DFT results

compound; symmetry; case; functional; result; experiment
LaTc4Si2; Cmmm; -; a learned potential, harmonic, on a structure that the potential relaxed and DFT didn't; "MLIP ratio of the top to the bottom of the first phonon gap (1 if gapless) 1.13; zero-point vibrational energy (ZPVE) from a machine-learning interatomic potential 40.9 meV per atom; vibrational entropy at 298 K from a machine-learning potential 189.0 J/(mol K)"; -
TiNbSn; Pnma; element: Sn; PBEsol, harmonic, at constant volume; PBEsol harmonic phonon heat capacity C_V at 298 K 69.9 J/(mol K); -
chalcopyrite CuGaTe2; I-42d; -; PET-OMAD-S (machine-learned potential); "lowest Γ-point phonon frequency excluding acoustic modes (imaginary reported as negative) 50.01 1/cm; orientation-averaged linear thermal expansion coefficient α_L(300 K) 8.458 10⁻⁶/K; Grüneisen coefficient at a temperature of 300 K 0.912; C_P(T = 300 K) 96.60 J/(mol K); entropy at 298.15 K 164.08 J/(mol K)"; linear thermal expansion coefficient 6.9 10⁻⁶/K
Li10Sc3TeBr17; I-4c2; -; r²SCAN, harmonic; "zero-point energy E_ZP from r2SCAN phonons 26.3 meV per atom; r²SCAN-calculated S_vib at 298 K 1228 J/(mol K)"; -
TeO2; P2_12_12_1; -; r²SCAN+rVV10, harmonic; r²SCAN-calculated S_vib at 298 K 69.6 J/(mol K); TeO2 (P41212): standard entropy 16.99 cal/(mol K) (298 K)
BaNiS2; P4/nmm; -; PBEsol+DMFT at 600 K with a fixed double counting; "relative DMFT spectral weight of the magnetic ions at the poorer gap edge (taken as 0 for no gap or a gap set by a wide band) 0.0 %; electronic heat capacity coefficient by DMFT 7.6 mJ/(mol K²)"; Sommerfeld coefficient 2.148 mJ/(mol K²) (below 8 K, by relaxation calorimetry, on single crystals)
Be4Te3Se; P-43m; -; DFT (PBEsol); "orientation-averaged linear thermal expansion coefficient α_L(300 K) 7.404 10⁻⁶/K; Grüneisen coefficient at a temperature of 300 K 0.873; C_P(T = 300 K) 164.16 J/(mol K); entropy at 298.15 K 202.40 J/(mol K)"; -
Li3LaBi2; P-3m1; -; r²SCAN, harmonic, at constant volume; constant-volume heat capacity at 298 K (r2SCAN, harmonic approximation) 138.0 J/(mol K); -
PrN2; I4/mmm; -; a learned potential, quasi-harmonic to first order, at constant pressure, on a structure that the potential relaxed and DFT didn't; heat capacity at constant pressure at 300 K by a learned potential 63.0 J/(mol K); -
Pa3P4; I-43d; -; PBEsol, quasi-harmonic to first order, at constant pressure, with the electrons' part, if any; PBEsol specific heat at constant pressure at 300 K 168.0 J/(mol K); -
Pb3GeS4; P-1; -; a learned potential, harmonic, on a structure that the potential relaxed and DFT didn't; "MLIP ratio of the top to the bottom of the first phonon gap (1 if gapless) 1; zero-point vibrational energy (ZPVE) from a machine-learning interatomic potential 26.6 meV per atom; vibrational entropy at 298 K from a machine-learning potential 322.4 J/(mol K)"; -
Ba2HfTiO6; Fm-3m; -; r²SCAN, harmonic, at constant volume; constant-volume heat capacity at 298 K (r2SCAN, harmonic approximation) 205 J/(mol K); -
Cs2Mo3As3; P-6m2; -; a learned potential, quasi-harmonic to first order, at constant pressure, on a structure that the potential relaxed and DFT didn't; heat capacity at constant pressure at 300 K by a learned potential 193.6 J/(mol K); -
Ta; Im-3m; -; DFT (PBEsol); "orientation-averaged linear thermal expansion coefficient α_L(300 K) 6.786 10⁻⁶/K; Grüneisen coefficient at a temperature of 300 K 1.809; C_P(T = 300 K) 25.44 J/(mol K); entropy at 298.15 K 41.20 J/(mol K)"; linear thermal expansion coefficient 6.5 10⁻⁶/K (body-centered cubic), Grüneisen parameter 1.75 (293 K, from expansion), heat capacity 25.7 J/(mol K) (bcc, 293 K), standard entropy 42 J/(mol K) (298 K)
CdSe; Cmc2_1; -; DFT (PBEsol); "orientation-averaged linear thermal expansion coefficient α_L(300 K) 2.699 10⁻⁶/K; Grüneisen coefficient at a temperature of 300 K 0.299; C_P(T = 300 K) 48.16 J/(mol K); entropy at 298.15 K 86.78 J/(mol K)"; "CdSe (P63mc): linear thermal expansion coefficient 3.8 10⁻⁶/K (300 K), heat capacity 48.2 J/(mol K); CdSe (hexagonal, P63mc): standard entropy 83.3 J/(mol K) (298 K)"
Mo4PdP5; P6_3/mmc; -; a learned potential, quasi-harmonic to first order, at constant pressure, on a structure that the potential relaxed and DFT didn't; heat capacity at constant pressure at 300 K by a learned potential 216 J/(mol K); -